HSE predicts that Mo2B [P-31m] has an average volume per atom of 12.8 Å3/atom. Experimentally, Mo2B (I4/mcm) has a volume of 12.15 Å³/atom (diffraction).
r²SCAN+U predicts that NiTaO4 [I41md] has a depth of the other spin channel's band edge below the valence band maximum of 0.05 eV and a CBM offset between the two spin channels of 1.89 eV.
r²SCAN+rVV10 gives hexagonal MoSe₂(0001) covered by chalcopyrite CuAlTe₂(110) an interface separation energy of 0.22 J m-2, a minimum atom–atom distance between film and substrate of 3.57 angstrom and a potential step due to the interface dipole of -0.12 eV.
PET-MAD-S 1.6 (machine-learned potential) gives Mg₄Hg₃CdS₂Se₆ [Cm] (+1% axial strain in the [010] direction) an average volume per atom of 27.1 Å3/atom.
SevenNet-0 (machine-learned potential) predicts that HfCdO₃ [R-3] has an average volume per atom of 13.6 Å3/atom.
r²SCAN gives AlZnCu₄ [C2/m] ((100)-plane biaxial strain: -0.75%) (remark: doubtful: it relaxed to a cell whose proportions differ from the given one's by over 8%) a lowest zone-centre optic mode frequency (negative when imaginary) of 108.4 cm-1.
r²SCAN+rVV10 predicts that SrBaSb₄ [Pm] has a stiffness coefficient c11 of 59.7 GPa, a stiffness coefficient c12 of 29.1 GPa, a stiffness coefficient c13 of 23.1 GPa, a stiffness coefficient c22 of 72.6 GPa, a stiffness coefficient c23 of 26.5 GPa and a stiffness coefficient c33 of 44.6 GPa.
r²SCAN+U+rVV10 gives VNpTlCl₆ [P-31c] a heat of formation of -1.82 eV atom⁻¹.
r²SCAN gives Hf₃InN₂ [P6₃/mmc] a stiffness coefficient c11 of 359 GPa, a stiffness coefficient c12 of 88.9 GPa, a stiffness coefficient c13 of 118 GPa, a stiffness coefficient c33 of 288 GPa and a stiffness coefficient c44 of 115 GPa.
r²SCAN predicts that WRu2Ir [Cmcm] has a ρλ product along the least favorable axis of 11.2 ×10⁻¹⁶ Ω m².
r²SCAN + SOC gives Co2NiPd6 [C2/m] an orbital magnetic moment of cobalt with spins along the b axis of 0.075 μ_B and an orbital magnetic moment of nickel with spins along the b axis of 0.066 μ_B.
r²SCAN+rVV10 gives AgFr₂As [Cmcm] an energy spacing of the two uppermost valence bands of 0.50 eV.
GGA-PBEsol predicts that a neutral Si-on-Pt antisite defect (site 1 of 2) in Pt₄HfScSi₂ [Amm2] (32-atom supercell, referenced to the pure elements) has a ΔE_f of 1.81 eV.
r²SCAN gives IrRh₃Sr₂As₄ [P-4m2] a stiffness coefficient c11 of 173 GPa, a stiffness coefficient c12 of 79.6 GPa, a stiffness coefficient c13 of 103 GPa, a stiffness coefficient c33 of 181 GPa, a stiffness coefficient c44 of 60.8 GPa and a stiffness coefficient c66 of 29.1 GPa.
r²SCAN+rVV10 predicts that Na3YI6 [C2] has an electron mass in a direction 8° away from the perpendicular to the b–c plane of 1.4 m_e, an effective electron mass at 8° to the c direction of 1.7 m_e and a b-axis electron effective mass of 1.8 m_e.
r²SCAN gives SnMnAgSe₄ [Imma] (for T = 300 K) a heat-carrier mean free path (median) of 48 nm, a median v_g of heat-carrying phonons of 2.0 km/s and a median lifetime of the phonons responsible for heat conduction of 20 ps.
DD-RSH-CAM predicts that Al incorporated on the Mg sublattice in ZnMg₂S₃ [Cc] (position 4a, x/a = 0, y/b = 0.08, z/c = 0) has a (-/+) transition level above the valence band of 4.65 eV and a (-/+) transition level below the conduction band of 0.40 eV.
r²SCAN+rVV10 predicts that orthorhombic Rb₂Se₃(110) covered by cubic RbF(100), coincidence cell 2 has an interface separation energy of 0.185 J m-2, a minimum atom–atom distance between film and substrate of 2.73 angstrom and a potential step due to the interface dipole of -0.512 eV.
PET-OMAD-S (machine-learned potential) predicts that W₃TiCN₃ [P-6m2] (remark: without LO-TO splitting) has a highest phonon wavenumber at q = 0 (without LO–TO splitting) of 676 cm-1.
r²SCAN gives Y3Ag4Sn2Si2 [Immm] a ρλ product along the least favorable axis of 68.0 ×10⁻¹⁶ Ω m².
r²SCAN predicts that BeKAs [P-6m2] has a stiffness coefficient c11 of 127 GPa, a stiffness coefficient c12 of 27.2 GPa, a stiffness coefficient c13 of 7.2 GPa, a stiffness coefficient c33 of 70.5 GPa and a stiffness coefficient c44 of 19.3 GPa.
r²SCAN predicts that Pt₂PdCo [R3m] has an average volume per atom of 14.3 Å3/atom.
HSE predicts that PtSeO₄ [I-4] (with the lattice vectors of PtSO₄) has a calculated energy gap of 2.92 eV.
r²SCAN+rVV10 gives orthorhombic Ni₃B(001) covered by β-MoTe₂(001) an interface separation energy of 1.43 J m-2, a minimum atom–atom distance between film and substrate of 2.41 angstrom and a contact potential difference Φ(MoTe₂) − Φ(Ni₃B) of -0.42 eV.